{"formula": "zinc-blende GaP", "sg": "F-43m", "xc": "DFT-PBEsol", "mean coefficient of linear thermal expansion at T = 300 K [ppm/K]": 4.873, "thermodynamic Grüneisen parameter γ_th at 300 K": 0.700, "constant-pressure heat capacity (Cp) at 300 K [J/(mol K)]": 43.76, "entropy (298.15 K) [J/(mol K)]": 52.40, "lab value": "linear thermal expansion coefficient = 4.65 10⁻⁶/K (cubic), Grüneisen parameter = 0.76 (high-temperature value, thermal expansion), heat capacity = 43.8 J/(mol K) (298 K), standard entropy = 52.3 J/(mol K) (cubic, 298 K)"}
{"formula": "B2AlP2Sb", "sg": "P3m1", "xc": "DFT-PBEsol", "entropy (298.15 K) [J/(mol K)]": 110.34}
{"formula": "rock-salt KBr", "sg": "Fm-3m", "case": "pressure: 6 GPa", "xc": "DFT-PBEsol", "constant-pressure heat capacity (Cp) at 300 K [J/(mol K)]": 48.78, "entropy (298.15 K) [J/(mol K)]": 81.32, "lab value": "KBr (Fm-3m) at ambient pressure: heat capacity = 52.3 J/(mol K) (298 K), standard entropy = 95.9 J/(mol K) (298.15 K, evaluated compilation)"}
{"formula": "ordered In0.5Sc0.5N", "sg": "R3m", "xc": "DFT-PBEsol", "lowest optical phonon frequency at Γ (imaginary shown as negative) [cm⁻¹]": 106.2, "orientationally averaged electronic relative permittivity ε_r,∞": 7.082, "mean coefficient of linear thermal expansion at T = 300 K [ppm/K]": 3.561, "thermodynamic Grüneisen parameter γ_th at 300 K": 0.703, "constant-pressure heat capacity (Cp) at 300 K [J/(mol K)]": 38.36, "entropy (298.15 K) [J/(mol K)]": 39.24}
{"formula": "RuOsSi2", "sg": "P4/mmm", "xc": "PET-OMAD-S (machine-learned potential)", "mean coefficient of linear thermal expansion at T = 300 K [ppm/K]": 8.993, "thermodynamic Grüneisen parameter γ_th at 300 K": 2.428, "constant-pressure heat capacity (Cp) at 300 K [J/(mol K)]": 90.68, "entropy (298.15 K) [J/(mol K)]": 104.04}
{"formula": "ScNb4GaSi3", "sg": "P-1", "xc": "PBEsol, quasi-harmonic to first order, at constant pressure, with the electrons' part, if any", "constant-pressure heat capacity at 300 K calculated with PBEsol [J/(mol K)]": 201.6}
{"formula": "monoclinic LaNbO4", "case": "pressure: 4 GPa", "xc": "DFT-PBEsol", "lowest optical phonon frequency at Γ (imaginary shown as negative) [cm⁻¹]": 118.0, "mean coefficient of linear thermal expansion at T = 300 K [ppm/K]": 7.758, "thermodynamic Grüneisen parameter γ_th at 300 K": 1.432, "constant-pressure heat capacity (Cp) at 300 K [J/(mol K)]": 116.88, "entropy (298.15 K) [J/(mol K)]": 119.04, "lab value": "LaNbO4 (monoclinic fergusonite-type, C2/c) at ambient pressure: linear thermal expansion coefficient = 15 10⁻⁶/K (average below the monoclinic-tetragonal transition)"}
{"formula": "KLa2CuTeS3", "sg": "Cmcm", "case": "element: Cu", "xc": "PBEsol, harmonic", "ratio of upper to lower edge frequency of the lowest phonon band gap (PBEsol, 1 if no gap)": 1.08, "zero-point vibrational energy calculated with PBEsol [meV/atom]": 26.6, "phonon entropy at 298 K calculated with the PBEsol functional [J/(mol K)]": 312.8, "average Cu vibrational frequency (PBEsol) [cm⁻¹]": 102, "average force constant of the Cu atoms from DFT-PBEsol [N/m]": 49, "1D u_rms (Cu, 0 K, PBEsol) [Å]": 0.0569}
{"formula": "Re3SnAs3P3", "sg": "Fmm2", "case": "element: Sn", "xc": "a learned potential, harmonic, on a structure that the potential relaxed and DFT didn't", "edge ratio ν_high/ν_low of the lowest-lying vibrational band gap predicted by an ML potential (1 for a gapless spectrum)": 1.04, "ZPE (MLIP) [meV/atom]": 42.8, "S_vib (298 K, MLIP) [J/(mol K)]": 260, "average vibrational frequency of Sn from a machine-learning potential [cm⁻¹]": 158, "√⟨u²⟩ per Cartesian direction for Sn at T = 298 K (machine-learned force field) [Å]": 0.061}
{"formula": "Ta3TiC4", "sg": "Pm-3m", "xc": "PET-OMAD-S (machine-learned potential)", "mean coefficient of linear thermal expansion at T = 300 K [ppm/K]": 6.222, "thermodynamic Grüneisen parameter γ_th at 300 K": 1.933, "constant-pressure heat capacity (Cp) at 300 K [J/(mol K)]": 146.08, "entropy (298.15 K) [J/(mol K)]": 155.28}
{"formula": "ordered Sn0.75Si0.25C", "sg": "P-43m", "xc": "PET-OMAD-S (machine-learned potential)", "mean coefficient of linear thermal expansion at T = 300 K [ppm/K]": 3.669, "thermodynamic Grüneisen parameter γ_th at 300 K": 0.799, "constant-pressure heat capacity (Cp) at 300 K [J/(mol K)]": 35.30, "entropy (298.15 K) [J/(mol K)]": 35.60}
{"formula": "C54 TiSi2", "sg": "Fddd", "case": "at 4 GPa", "xc": "DFT-PBEsol", "lowest optical phonon frequency at Γ (imaginary shown as negative) [cm⁻¹]": 196.1, "mean coefficient of linear thermal expansion at T = 300 K [ppm/K]": 7.862, "thermodynamic Grüneisen parameter γ_th at 300 K": 1.510, "constant-pressure heat capacity (Cp) at 300 K [J/(mol K)]": 64.62, "entropy (298.15 K) [J/(mol K)]": 58.98, "lab value": "TiSi2 (Fddd) at ambient pressure: linear thermal expansion coefficient = 10 10⁻⁶/K, heat capacity = 65.5 J/(mol K) (298.15 K); TiSi2 (orthorhombic, Fddd) at ambient pressure: standard entropy = 61.1 J/(mol K) (298 K)"}
{"formula": "LiAgCl2", "sg": "P63mc", "xc": "PET-MAD, harmonic (on a structure that the potential relaxed and DFT didn't)", "edge ratio ν_high/ν_low of the lowest-lying vibrational band gap predicted by an ML potential (1 for a gapless spectrum)": 1, "ZPE (MLIP) [meV/atom]": 25.8, "S_vib (298 K, MLIP) [J/(mol K)]": 159.2, "MLIP harmonic C_V(298 K) [J/(mol K)]": 95.2}
{"formula": "B3 BeTe", "xc": "DFT (LDA)", "mean coefficient of linear thermal expansion at T = 300 K [ppm/K]": 6.968, "thermodynamic Grüneisen parameter γ_th at 300 K": 0.859, "constant-pressure heat capacity (Cp) at 300 K [J/(mol K)]": 40.86, "entropy (298.15 K) [J/(mol K)]": 51.78, "lab value": "linear thermal expansion coefficient = 7.66 10⁻⁶/K (zinc blende, 300 K)"}
{"formula": "InAlAsSb", "sg": "P3m1", "xc": "DFT-PBEsol", "entropy (298.15 K) [J/(mol K)]": 145.80}
{"formula": "strontiofluorite (SrF2)", "xc": "DFT-PBEsol", "remark": "doubtful", "mean coefficient of linear thermal expansion at T = 300 K [ppm/K]": 18.36, "thermodynamic Grüneisen parameter γ_th at 300 K": 1.699, "constant-pressure heat capacity (Cp) at 300 K [J/(mol K)]": 69.96, "lab value": "linear thermal expansion coefficient = 19 10⁻⁶/K (295 K), Grüneisen parameter = 1.62 (fluorite, thermal expansion data), heat capacity = 69.84 J/(mol K) (fluorite, 298 K)"}
{"formula": "CdMgS2", "sg": "R3m", "xc": "DFT-PBEsol", "lowest optical phonon frequency at Γ (imaginary shown as negative) [cm⁻¹]": 58.74, "mean coefficient of linear thermal expansion at T = 300 K [ppm/K]": 4.372, "thermodynamic Grüneisen parameter γ_th at 300 K": 0.490, "constant-pressure heat capacity (Cp) at 300 K [J/(mol K)]": 90.44, "entropy (298.15 K) [J/(mol K)]": 123.28}
{"formula": "β-GaN", "xc": "DFT-PBEsol", "mean coefficient of linear thermal expansion at T = 300 K [ppm/K]": 3.900, "thermodynamic Grüneisen parameter γ_th at 300 K": 0.849, "constant-pressure heat capacity (Cp) at 300 K [J/(mol K)]": 35.60, "entropy (298.15 K) [J/(mol K)]": 32.78, "lab value": "GaN (P63mc): heat capacity = 36 J/(mol K), standard entropy = 36.5 J/(mol K) (powder, 298 K, heat-capacity calorimetry); GaN (hexagonal, P63mc): linear thermal expansion coefficient = 5.59 10⁻⁶/K"}
{"formula": "NaTmPb2", "sg": "P4/mmm", "xc": "PBEsol, quasi-harmonic to first order, at constant pressure", "constant-pressure heat capacity at 300 K calculated with PBEsol [J/(mol K)]": 103.6}
{"formula": "KNbO3", "sg": "Pnma", "xc": "PBEsol, harmonic, at constant volume", "harmonic C_v(298 K) from PBEsol [J/(mol K)]": 101.0}
{"formula": "CaSO4", "sg": "I41/amd", "xc": "a learned potential, harmonic, at constant volume, on a structure that the potential relaxed and DFT didn't", "MLIP harmonic C_V(298 K) [J/(mol K)]": 96.0, "lab value": "CaSO4 (Cmcm): heat capacity = 99.7 J/(mol K) (298.15 K)"}
{"formula": "NbFeSb half-Heusler", "xc": "DFT-PBEsol", "lowest optical phonon frequency at Γ (imaginary shown as negative) [cm⁻¹]": 211.7, "mean coefficient of linear thermal expansion at T = 300 K [ppm/K]": 6.521, "thermodynamic Grüneisen parameter γ_th at 300 K": 1.620, "constant-pressure heat capacity (Cp) at 300 K [J/(mol K)]": 69.09, "entropy (298.15 K) [J/(mol K)]": 83.49, "lab value": "linear thermal expansion coefficient = 9 10⁻⁶/K (polycrystal, 99% dense, 300 to 1073 K, push-rod dilatometer)"}
{"formula": "TlSe-type TlInSe2", "case": "element: Tl", "xc": "PBEsol, harmonic, at constant volume", "harmonic C_v(298 K) from PBEsol [J/(mol K)]": 97.2}
{"formula": "collapsed tetragonal CaFe2As2", "sg": "I4/mmm", "xc": "DFT-PBEsol", "mean coefficient of linear thermal expansion at T = 300 K [ppm/K]": 12.31, "thermodynamic Grüneisen parameter γ_th at 300 K": 1.523, "constant-pressure heat capacity (Cp) at 300 K [J/(mol K)]": 117.30, "entropy (298.15 K) [J/(mol K)]": 139.40}
{"formula": "MgF2", "sg": "P-31m", "xc": "r²SCAN, harmonic", "ratio of the frequencies just above and just below the lowest phonon gap in r2SCAN (1 for a gapless spectrum)": 1, "E_ZPE (r2SCAN) [meV/atom]": 60.9, "lattice vibrational entropy (r2SCAN, T = 298 K) [J/(mol K)]": 54.9, "harmonic heat capacity C_V at 298 K (r2SCAN) [J/(mol K)]": 60.0, "lab value": "MgF2 (P42/mnm): heat capacity = 61.6 J/(mol K) (298 K); MgF2 (rutile, P42/mnm): standard entropy = 57.2 J/(mol K) (298 K)"}
{"formula": "CaCoSi2O6", "sg": "C2/c", "xc": "harmonic phonons (r²SCAN+U, with PBEsol+U's Born charges)", "average phonon frequency (r2SCAN+U) [cm⁻¹]": 462, "maximum phonon frequency ω_max calculated with r²SCAN+U [cm⁻¹]": 1144, "zero-point vibrational energy (ZPVE) calculated with r2SCAN+U [meV/atom]": 85.9, "r2SCAN+U harmonic constant-volume heat capacity at 298 K [J/(mol K)]": 169}
{"formula": "Rb2PtP2", "sg": "Cmcm", "case": "element: Rb", "xc": "r²SCAN+rVV10, harmonic, at constant volume", "harmonic heat capacity C_V at 298 K (r2SCAN) [J/(mol K)]": 117.0}
{"formula": "TiFe", "sg": "Pm-3m", "xc": "DFT-PBEsol", "mean coefficient of linear thermal expansion at T = 300 K [ppm/K]": 7.369, "thermodynamic Grüneisen parameter γ_th at 300 K": 1.539, "constant-pressure heat capacity (Cp) at 300 K [J/(mol K)]": 45.50, "entropy (298.15 K) [J/(mol K)]": 48.34, "lab value": "heat capacity = 46.75 J/(mol K) (298 K), standard entropy = 52.72 J/(mol K) (298 K)"}
{"formula": "fcc Ca", "case": "pressure: 3 GPa", "xc": "DFT-PBEsol", "remark": "doubtful: the smearing may have much effect on the result", "mean coefficient of linear thermal expansion at T = 300 K [ppm/K]": 12.11, "thermodynamic Grüneisen parameter γ_th at 300 K": 0.815, "constant-pressure heat capacity (Cp) at 300 K [J/(mol K)]": 25.06, "lab value": "Ca (Fm-3m) at ambient pressure: Grüneisen parameter = 1.16; Ca (fcc, Fm-3m) at ambient pressure: linear thermal expansion coefficient = 22 10⁻⁶/K (298 K), heat capacity = 25.2 J/(mol K)"}
{"formula": "Mg4Ni3AgSb4", "sg": "P-43m", "xc": "DFT-PBEsol", "mean coefficient of linear thermal expansion at T = 300 K [ppm/K]": 13.86, "thermodynamic Grüneisen parameter γ_th at 300 K": 1.726, "constant-pressure heat capacity (Cp) at 300 K [J/(mol K)]": 290.9, "entropy (298.15 K) [J/(mol K)]": 398.6}
{"formula": "Lu2CdTiO6", "sg": "R3", "xc": "PBEsol, harmonic", "ratio of upper to lower edge frequency of the lowest phonon band gap (PBEsol, 1 if no gap)": 1.17, "zero-point vibrational energy calculated with PBEsol [meV/atom]": 58.8, "phonon entropy at 298 K calculated with the PBEsol functional [J/(mol K)]": 225}
{"formula": "NdOsRhB2", "sg": "Fdd2", "xc": "PBEsol, quasi-harmonic to first order, at constant pressure, with the electrons' part, if any", "constant-pressure heat capacity at 300 K calculated with PBEsol [J/(mol K)]": 103.0}